Table 2. First ionisation energy of some elements
Element	IE (eV)
cobalt	7.88
nickel	7.64
copper	7.73
zinc	9.39
gallium	6.00
germanium	7.90
arsenic	9.79
selenium	9.75
bromine	11.81
krypton	14.00